DFT results

Calculations on a sheet of HfZrSe3Te [P21/m] (1 layer) with PBE+D3(BJ) yield a cleavage energy E_cl of 0.4 J/m2.
With WC, we obtain for cubic Laves phase LuAl2 a lowest zone-center optical phonon frequency (negative if imaginary) of 111.9 1/cm.
Calculations on ZnSn4O2(BO3)2 [P-4] with HSE06 yield a calculated smallest valence-to-conduction band separation at the same k-point of 3.21 eV.
Calculations on WSe2, doped with 10^20.54 cm⁻³ Ta, grown at 1100 °C with anion share 0.6 with VASP (PBEsol with hybrid band edges) yield a common logarithm of the number of holes per cubic centimeter of 20.54, an acceptor ionisation energy of 0.158 eV, a log10 concentration at the solubility limit (at./cm³) of 20.84 and a supersaturation (μ − μ_sat) of -0.193 eV.
Calculations on Ba2EuNbO6 [#12] with r2SCAN yield a density of 6.61 g/cm3, a ΔE vs. competing phases of -43 meV/atom and a cohesive energy (E_coh) of 6.16 eV/atom. In experiments on Ba2EuNbO6 (Fm-3m), the density is 6.75 g/cm³.
With PBE, we obtain for RhTeBr [#216] a total magnetic moment per atom of 0.0 μB/atom.
Calculations on Ti4WSi3 [I4/mcm] with PBE yield an average volume per atom of 15 Å³/atom.
Calculations on ZnBr2 [#166] with HSE06 yield a calculated band gap of 4.4 eV.
Calculations on Ba3SnN [#194] with r2SCAN yield a density of 5.23 g/cm3, a ΔE vs. competing phases of 10 meV/atom, a cohesive energy (E_coh) of 3.57 eV/atom and a DOS at the Fermi level of 0.63 per eV per atom.
With r2SCAN, we obtain for LaAuAl [#44] a density of 8.47 g/cm3, a ΔE vs. competing phases of -20 meV/atom and a DOS at the Fermi level of 0.50 per eV per atom.
Calculations on La5Cr3Tc3O18 [P1] with r2SCAN+U yield a calculated band gap of 0.9 eV.
With PBE+D3(BJ), we obtain for a sheet of W2Mo2S5Se3 [Cm] (2 layers) a cleavage energy E_cl of 0.6 J/m2.
With r2SCAN, of the electrons alone, we obtain for AgInS2 [#166] a RI of 3.074 and a birefringence of 0.008. When AgInS2 (chalcopyrite, I-42d) is measured, the refractive index is 2.5.
With WC, we obtain for B2 RuAl an average volume per atom of 13 Å³/atom. Experiment gives RuAl (Pm-3m) a volume of 13.39 Å³/atom (diffraction).
Calculations on Li3Ru5Si2 [R-3m] with r2SCAN yield a density of 8.04 g/cm3, a cohesive energy (E_coh) of 4.68 eV/atom and a DOS at the Fermi level of 0.94 per eV per atom.
Calculations on LiYCoGa5 [#129] with r2SCAN yield a density of 6.53 g/cm3, a cohesive energy (E_coh) of 3.47 eV/atom and a DOS at the Fermi level of 0.387 per eV per atom.
With HSE06@PBE, we obtain for alpha-GeTe [R3m] (+1.6% biaxial strain in the (0001) plane, other dimensions held) a calculated minimum direct band gap of 1.094 eV.
With r2SCAN, we obtain for the (110) surface of half-Heusler YAuSn [F-43m] (9.4 Å film) a work function φ of 3.8 eV.
Calculations on a two-dimensional (2D) nanosheet of HfSnS2Se2 [#6] (1 layer) with PBE+D3(BJ) yield a cleavage energy E_cl of 0.3 J/m2.
Calculations on BaSnF4 [#129] with r2SCAN+rVV10 yield a density of 5.49 g/cm3, a ΔE vs. competing phases of -40 meV/atom and a cohesive energy (E_coh) of 4.93 eV/atom. In experiments on it, the density is 5.15 g/cm³ (tetragonal, X-ray density).
Calculations on delta-Al3Ni2 [P-3m1] with PBEsol yield a formation energy of -0.6 eV/atom. As measured, it has a formation enthalpy of -282.4 kJ/mol (hexagonal, 298 K).
Calculations on a bromine atom occupying a sulfur lattice site (Br_S) in ordered In0.5Ga0.5S0.25Se0.75 [#156] (1 in 4) with MACE-MPA-0+D3(BJ) (machine-learned potential) yield a substitution energy E_sub of 0.0 eV.
With r2SCAN+rVV10, we obtain for NaBa3SiSb [P21/m] a calculated band gap of 0.5 eV.
Calculations on AlB2-type HfB2 (at 2.5 GPa) with r2SCAN yield an average volume per atom of 10 Å³/atom. Measurements on HfB2 (P6/mmm) at ambient pressure find a volume of 9.90 Å³/atom (diffraction).
With r2SCAN, we obtain for LiCu3O3 [#129] a largest local moment of 0.52 Bohr magnetons, a saturation magnetization of 0.00 T, an unsigned degree of spin polarisation at E_F of 0.0 % and a magnetic energy difference ΔE = E_other − E_FM (lowest-energy other order) of -78 meV per magnetic atom.
Calculations on Ba2ZnWO6 [R-3m] with r2SCAN yield a calculated band gap of 3.5 eV.
With optB88-vdW, we obtain for NaNCO [#160] a CBM effective mass of 0.64 m_e.
Calculations on LiFeO2 [#115] with PBE yield a formation energy of -1.7 eV/atom. In experiments on LiFeO2 (cubic, Fm-3m), the formation enthalpy is -769 kJ/mol (298 K).
Calculations on rhombohedral Al4C3 [#166] with PET-OMat-S (machine-learned potential) yield an average volume per atom of 12 Å³/atom. In the lab, Al4C3 (R-3m) shows a volume of 11.42 Å³/atom (diffraction).
Calculations on La2ZnGeN4 [#11] with HSE06 yield a calculated band gap of 1.4 eV.
Calculations on BaV2As2 [#139] with PBEsol yield a formation energy of -0.7 eV/atom.
With r2SCAN+rVV10, we obtain for Li2OsO5 [#5] a formation energy of -1.4 eV/atom.